Formula; Symmetry; Case; Theory; Remark; Result; expt.
LaSb₃; C2/m, No. 12; -; r²SCAN+rVV10; -; volume 29.9 Å³/atom; -
ordered Ca₃Mg₁.₅Zn₀.₅; P2₁/m, No. 11; -; DFT (r2SCAN); -; formation energy -0.07 eV/atom; -
AlInP₂(112) [zincblende (110)]/AgScO₂(0001) heterojunction; -; -; r²SCAN+rVV10 with HSE06 band edges; -; "valence offset (film less substrate) 1.14 eV; conduction offset (film less substrate) -0.20 eV"; -
MgAu5Bi; P4/mmm; -; hybrid DFT (HSE06); -; theoretical band gap 0.00 eV; -
Ti₂GeWN₆; P2₁/c, No. 14; -; DFT (r2SCAN); -; "density 5.85 g/cm³; cohesive energy 5.90 eV/atom; states at Fermi level 0.12 per eV per atom"; -
LiMgSrSi₂; P4₂/mmc, No. 131; -; PET-OMat-S (machine-learned potential); -; volume 21.7 Å³/atom; -
Pt₈Cr₂W; Immm, No. 71; -; DFT (r2SCAN); -; "field gradient Vzz (W) 3.67 ×10²¹ V/m²; field gradient Vzz (Cr) -0.77 ×10²¹ V/m²; quadrupole coupling size (Cr) 2.79 MHz; highest NQR line (Cr) 1.57 MHz"; -
rhombohedral Co₇Gd₂; -; -; DFT (r2SCAN); -; volume 14.5 Å³/atom; volume = 14.70 Å³/atom (diffraction)
CeNa₆O₅; I4mm, No. 107; -; DFT (r2SCAN); -; "rms displacement along one axis at 298 K (Na) 0.115 Å; rms displacement along one axis at 298 K (Ce) 0.077 Å; rms displacement along one axis at 298 K (O) 0.109 Å"; -
chalcopyrite BeGeN2; -; Dy on Ge's site; r²SCAN with HSE06 band edges; further charges may be stable; "unpaired electrons outside 4f shells (charge 0) 1; unpaired electrons outside 4f shells (charge -1) 0.00"; -
HgBrCl; P2₁/m, No. 11; -; r²SCAN+rVV10; -; "field gradient Vzz (Br) 41.6 ×10²¹ V/m²; field gradient's asymmetry (Br) 0.01; quadrupole coupling size (Br) 310 MHz; highest NQR line (Br) 155 MHz; field gradient Vzz (Cl) 17.6 ×10²¹ V/m²; field gradient's asymmetry (Cl) 0.06"; -
low quartz (silica); -; F_{O}–Zr_{Si} center; hybrid DFT (HSE06); -; "binding energy (positive if they attract) (F_O(+1) + Zr_Si(0) → F_O–Zr_Si(+1)) 1.06 eV; binding energy (positive if they attract) (F_O(-1) + Zr_Si(0) → F_O–Zr_Si(-1)) 0.91 eV"; -